{"compound": "glassy B-Si-Al-O-N (cation ratio B:Si:Al = 42:40:18, N/(N+O) = 0.48)", "method": "r2SCAN+rVV10", "remark": "a learned potential made the glass", "mass density (ρ) [g/cm3]": 2.532, "Young's modulus [GPa]": 133.362, "average coordination number of the cations": 3.590, "mean bond length [Å]": 1.623, "formation energy relative to the pure elements [eV/atom]": -1.894}
{"compound": "Sr2AuSi3", "space_group": "P6/mmm", "method": "revTPSS", "calculated density [g/cm3]": 5.45, "electronic DOS g(E_F) [per eV per atom]": 0.28}
{"compound": "Dy2ScGe2", "space_group": "P4/mbm", "method": "DFT (r2SCAN)", "enthalpy of formation [eV/atom]": -0.9}
{"compound": "RbIrAsO6", "space_group": "P312", "method": "DFT-PBEsol", "net magnetic moment μ [μB/atom]": 0.1}
{"compound": "Rb2HgTe", "space_group": "Fm-3m", "method": "DFT-PBEsol", "lowest zone-centre optic mode frequency (negative when imaginary) [cm-1]": 33.45, "mean electronic dielectric constant ε_∞": 6.565, "orientationally averaged refractive index in the long-wavelength limit": 2.562, "birefringence (n_e − n_o)": 0.000}
{"compound": "Ga2Se2Te", "space_group": "I4_1md", "method": "MS2", "V/N [Å3/atom]": 29, "experimental value": "volume 28.26 Å³/atom (diffraction)"}
{"compound": "Mn3Pd12Zn", "space_group": "P4/mmm", "method": "DFT (r2SCAN)", "largest sphere-integrated spin magnetisation [Bohr magnetons]": 4.19}
{"compound": "Mg3ZnO4", "space_group": "Cm", "system": "temperature: 300 K", "method": "DFT (r2SCAN)", "lattice contribution to the thermal conductivity parallel to a [W/mK]": 32, "κ_L along b [W/mK]": 41, "κ_ph ∥ c [W/mK]": 31}
{"compound": "cubic IrP3 (100) deposited on t-ZrO2 (001)", "method": "r2SCAN+rVV10 with HSE06 band edges", "valence-band offset (IrP3 minus ZrO2) [eV]": 4.86, "conduction-band offset (IrP3 minus ZrO2) [eV]": -0.14}
{"compound": "MgTeO4", "space_group": "P21/c", "system": "at 600 K", "method": "DFT (r2SCAN)", "frequency below which phonons contribute 50% of κ_L in 100 nm grains [cm-1]": 115, "frequency below which phonons contribute 90% of κ_L in 100 nm grains [cm-1]": 296}
{"compound": "In4Sn2Bi5", "space_group": "C2/m", "method": "r2SCAN+rVV10", "bare Drude plasma energy [eV]": 4.87, "lowest principal unscreened plasma frequency [eV]": 4.39, "lowest plasmon excitation energy [eV]": 12.72, "negative of the ratio of the real to the imaginary part of the permittivity at 633 nm": 0.94, "solar absorptance of an opaque sample [%]": 23, "luminous transmittance of a 10 nm thick film [%]": 17}
{"compound": "germanium(II) iodide", "space_group": "P6_3mc", "method": "r2SCAN+rVV10", "mean atoms-in-molecules (AIM) basin volume for Ge [Å³]": 19.2, "mean atoms-in-molecules (AIM) basin volume for I [Å³]": 43.7}
{"compound": "Ca5Y3S8", "space_group": "R-3m", "method": "DFT (r2SCAN)", "wavelength of the reflectance dip [nm]": 570, "reflectivity at the dip [%]": 3}
{"compound": "glassy Si0.5Ca0.27Al0.23Ox", "method": "r2SCAN+rVV10", "remark": "a learned potential made the glass; this method failed its lab check; its conductivities tend to be low", "κ at room temperature in the Allen-Feldman model [W/mK]": 0.883, "thermal diffusivity D at room temperature [mm²/s]": 0.448}
{"compound": "Cu2ZnSiTe2S2", "space_group": "C2", "system": "point defect V(Te)", "method": "r2SCAN with HSE06 band edges", "E(+2/0) - E_VBM [eV]": 0.27, "E_CBM - E(+2/0) [eV]": 1.51}
{"compound": "Ho3TaO7", "space_group": "C2221", "system": "at 300 K", "method": "DFT (r2SCAN)", "frequency below which phonons contribute 50% of κ_L in 100 nm grains [cm-1]": 60, "frequency below which phonons contribute 90% of κ_L in 100 nm grains [cm-1]": 267}
{"compound": "Mg2SnSiAs4", "space_group": "I-4", "system": "point defect V(As)", "method": "DD-RSH-CAM", "remark": "further charges may be stable", "E(+3/+1) - E_VBM [eV]": 0.08, "E_CBM - E(+3/+1) [eV]": 1.99, "E(+1/0) - E_VBM [eV]": 0.97, "E_CBM - E(+1/0) [eV]": 1.10, "E(0/-1) - E_VBM [eV]": 1.24, "E_CBM - E(0/-1) [eV]": 0.83}
{"compound": "AgInSiSe4", "space_group": "I-4", "system": "(110) surface, terminated by half a plane of Se over Se and AgSi, from the bulk band edges", "method": "r2SCAN+rVV10", "E_vac − E_CBM [eV]": 5.0}
{"compound": "glassy Ge–Sb–Se (19 at.% Ge, 32 at.% Sb and 49 at.% Se)", "method": "DFT (r2SCAN)", "remark": "a learned potential made the glass", "zero-frequency dielectric constant": 23.274}
{"compound": "Li2YSbS4", "space_group": "Imma", "method": "DFT (r2SCAN)", "enthalpy of formation [eV/atom]": -1.4}
{"compound": "I4/mmm SrGa4(112) on P-4m2 CdZnTe2(001) [zincblende (100)]", "method": "r2SCAN+rVV10", "minimum distance across the interface d_min [Å]": 2.51, "interface dipole barrier [eV]": -0.362}
{"compound": "CrSnS3", "space_group": "R-3", "method": "r2SCAN+rVV10 shifted to the HSE06 gap", "ordinary refractive index at 589 nm": 3.81, "refractive index along the c axis at 589 nm": 3.62}
{"compound": "SrHfAs2", "space_group": "R-3m", "method": "DFT (r2SCAN)", "V/N [Å3/atom]": 25}
{"compound": "LaY4Mg", "space_group": "P4/mmm", "method": "DFT (r2SCAN)", "K_0 [GPa]": 38}
{"compound": "stannite CuZn2GaS4", "method": "DFT (r2SCAN)", "K_0 [GPa]": 82}
{"compound": "Ba3YGa2O8", "space_group": "C2/m", "method": "r2SCAN shifted to the HSE06 gap", "static index of refraction (electronic only)": 1.90, "electronic dielectric constant": 3.60, "refractive index at 589 nm": 1.97, "birefringence in the long-wavelength limit": 0.186, "birefringence value (Δn) at λ = 589 nm": 0.297, "Abbe number": 11}
{"compound": "Cs4Rb2OTe2", "space_group": "C2/m", "method": "DFT-PBEsol", "G_Hill [GPa]": 7.96, "Young's modulus (Voigt–Reuss–Hill average) [GPa]": 20.28, "highest Γ-point phonon frequency of the simulation cell [cm-1]": 236.7, "excess enthalpy over a mechanical mixture of P-3m1 Cs6OTe2 and P-3m1 Rb6OTe2 [meV per atom]": 4.132, "Poisson's ratio (Hill)": 0.273, "polycrystalline P-wave velocity [km s⁻¹]": 2.359}
{"compound": "K3LuP2", "space_group": "Ibam", "method": "r2SCAN+rVV10", "electric field gradient V_zz at Lu [×10²¹ V/m²]": -14.8, "asymmetry parameter η of the Lu EFG tensor": 0.18, "magnitude of e²qQ/h at the Lu site [MHz]": 1253, "highest NQR transition frequency for Lu [MHz]": 268, "electric field gradient V_zz at P [×10²¹ V/m²]": 2.24, "asymmetry parameter η of the P EFG tensor": 0.04}
{"compound": "MgFe2", "space_group": "P6_3/mmc", "method": "DFT (r2SCAN)", "net magnetic moment μ [μB/atom]": 1.6}
{"compound": "Ni2InSe3", "space_group": "P-3m1", "method": "DFT (r2SCAN)", "Bader partial charge averaged over Ni sites [e]": 0.35, "Bader partial charge averaged over In sites [e]": 0.78, "Bader partial charge averaged over Se sites [e]": -0.49}
{"compound": "ThRh2", "space_group": "P63/mmc", "method": "DFT (r2SCAN)", "temperature coefficient of resistance (TCR) at room temperature [% per K]": 0.34, "77 K resistivity [μΩ-cm]": 11, "8 nm wire resistivity at room temperature along the best of three axes [μΩ-cm]": 80, "300 K current-weighted mean free path of conduction electrons [nm]": 11, "Drude momentum relaxation time at room temperature [fs]": 16, "electronic thermal conductivity κ_e at room temperature estimated using the Wiedemann-Franz law [W/mK]": 15}
{"compound": "Sc5NiPd4", "space_group": "P4/mmm", "method": "DFT (r2SCAN)", "maximum ρλ over the transport axes [×10⁻¹⁶ Ω m²]": 9.50}